Calculated properties

GLLB-SC predicts that orthorhombic Cd$_4$SSe$_3$ (Pmm2) has a calculated smallest direct gap of 1.523 eV.

PBE0 gives RbK2Cu3P2 (R-3m, #166) (+1.5% uniaxial deformation along [11-20]) a calculated smallest direct gap of 2.818 eV, an energy relative to the unstrained cell of 0.438 meV/atom and a uniaxial stress, positive in tension of 0.379 GPa.

LC-ωPBE+SOC predicts that tetragonal Pb$_4$MgSe$_2$Te$_3$ (I4mm) has a calculated smallest direct gap of 2.884 eV.

r2SCAN meta-GGA gives monoclinic TiSi$_3$O$_8$ (C2/m) a calculated smallest direct gap of 2.206 eV.

HSE06 hybrid DFT predicts that rhombohedral BeCd$_5$Te$_6$ (R3) has a calculated smallest direct gap of 1.830 eV.

TPSSh predicts that monoclinic RuAg$_2$O$_2$F$_4$ (C2/m) ((010)-plane biaxial strain: -1%) has a calculated smallest direct gap of 1.713 eV.

HSE06 hybrid DFT gives the (010) surface of Sr2CaP4 (Fdd2) (4.3 Å film) a calculated smallest direct gap of 2.073 eV.

HSE06 hybrid DFT predicts that monoclinic BeZn$_3$Se$_4$ (Pm) ((010) in-plane biaxial strain of +2.4%, no out-of-plane cell relaxation) has a calculated smallest direct gap of 2.595 eV.

HSE12 predicts that the (11-20) rhombohedral SnGe$_4$Se$_2$Te$_3$ surface (R3m) (8.3 Å thick) has a calculated smallest direct gap of 1.353 eV.

TPSSh gives SrPbSSe (P4/mmm) a calculated smallest direct gap of 1.431 eV.

HSE06 hybrid DFT gives NaAgZnS2 (P3m1) a calculated smallest direct gap of 0.773 eV and a hole mass (harmonic mean over directions) of 0.382 m_e.

r2SCAN+D3(BJ) predicts that triclinic C$_4$H$_5$N$_3$O$_2$ (P1) (at 4 GPa) has a calculated smallest direct gap of 2.215 eV.

HSE06 hybrid DFT gives CsLaCdSe3 (Cmcm) (on the lattice of CsLaCdTe3) a calculated smallest direct gap of 2.787 eV.

vdW-DF gives trigonal Hf$_2$SnS$_4$Se$_2$ (P-3m1) (+5.4% [0001]/[1-100] shear strain) a calculated smallest direct gap of 0.967 eV.

HSE12 gives the (11-20) rhombohedral CaHgO$_2$ surface (R-3m) (7.1 Å thick) a calculated smallest direct gap of 4.561 eV.

r2SCAN meta-GGA predicts that orthorhombic InAl$_2$Bi$_3$ (Imm2) (same cell size and shape as InAl$_2$Sb$_3$) (remark: doubtful: the gap is so narrow that the bands may be crossed or inverted) has a calculated smallest direct gap of 0.055 eV.

HSE06 hybrid DFT predicts that orthorhombic Ca$_2$MgSe$_3$ (Immm) has a calculated smallest direct gap of 3.378 eV.

rVV10 predicts that alpha-PbO (P4/nmm) ((110) in-plane biaxial strain of +3%, no out-of-plane cell relaxation) has a calculated smallest direct gap of 1.978 eV. Experiment gives unstrained PbO (P4/nmm) a smallest direct gap of 2.84 eV (300 K, optical absorption).

HSE06+D3 predicts that hexagonal FeN$_3$O$_3$Br (P6$_3$mc) (at 2 GPa) has a calculated smallest direct gap of 2.393 eV.

r2SCAN meta-GGA gives C6H2Cl2O4 (P21/c) (at 6 GPa) a calculated smallest direct gap of 0.878 eV.

B1WC predicts that BiPO4 (Cmcm) has a calculated smallest direct gap of 5.418 eV.

HSE06 hybrid DFT gives orthorhombic In$_6$TaVO$_8$ (Pmm2) ((001)-plane biaxial strain: -1.6%) a calculated smallest direct gap of 2.046 eV, an energy relative to the unstrained cell of 2.203 meV/atom and a mean in-plane stress, positive in tension of -1.096 GPa.

r2SCAN meta-GGA predicts that orthorhombic Li$_3$PSe$_4$ (Pmn2$_1$) has a calculated smallest direct gap of 2.353 eV.

LAK predicts that orthorhombic ThTlAuSe$_3$ (Cmcm) has a calculated smallest direct gap of 2.193 eV.

HISS+SOC gives triclinic C$_7$H$_8$O$_2$Te (P-1) (at 4 GPa) a calculated smallest direct gap of 2.573 eV and a hole mass (harmonic mean over directions) of 1.302 m_e.

TASK predicts that In5P4As (I-4) has a calculated smallest direct gap of 1.513 eV.

DFT-LDA predicts that monoclinic Pb$_3$SnS$_4$ (C2/m) ((001) in-plane biaxial strain of +1.5%, no out-of-plane cell relaxation) (remark: doubtful: the gap is so narrow that the bands may be crossed or inverted) has a calculated smallest direct gap of 0.106 eV.

DD-RSH-CAM predicts that chalcopyrite ZnSiN$_2$ has a calculated smallest direct gap of 5.557 eV.

GGA-PBEsol gives R-phase BiFeO$_3$ ((0001)-plane biaxial strain: -1%) a calculated smallest direct gap of 0.837 eV.

HSE06 hybrid DFT gives the (11-20) surface of SrAg2SeTe (P3m1) (9.0 Å film) a calculated smallest direct gap of 1.799 eV.

GGA-PBEsol predicts that the (101) tetragonal V$_2$MoO$_6$ surface (P4$_2$/mnm) (8.1 Å thick) (remark: doubtful: the gap is so narrow that the bands may be crossed or inverted) has a calculated smallest direct gap of 0.086 eV.

rVV10+U predicts that rhombohedral CdZn$_4$S$_2$Te$_3$ (R3m) has a calculated smallest direct gap of 0.348 eV.